Computed values

compound & symmetry & system & theory & remark & theoretical band gap [eV] & observed \\
\hline
ordered Mg$_{0.5}$Zn$_{0.5}$Se & P3m1, no. 156 & ε$_{biax}$ = -1.5% in the (0001) plane & HSE06@PBE & - & 2.70 & - \\
In2Ga3AlN6 & Pm & +1.5% biaxial strain in the (001) plane & HSE06@PBE & - & 1.55 & - \\
beta-thorium disilicide & - & - & r²SCAN & - & 0.00 & band gap = 0 eV (β, a metal, no gap) \\
ordered Ge$_{0.5}$Sn$_{0.5}$O$_2$ & Cmmm, no. 65 & - & B3LYP & - & 3.07 & - \\
B1 zirconium carbide & - & sheared by +3.38% between the [110] and [001] axes & GGA-PBE & - & 0.00 & - \\
CsTlI₃ & R-3 & - & r²SCAN+rVV10 & - & 0.17 & - \\
ordered RuGe$_{0.5}$Si$_{0.5}$ & P2$_1$, no. 4 & - & GGA-PBE & doubtful: the gap is so narrow that the bands may be crossed or inverted & 0.14 & RuGe0.5Si0.5 (alloy, P213): band gap = 0.2 eV (electrical transport) \\
LiHfPdGa & F-43m & - & HSE & - & 1.08 & - \\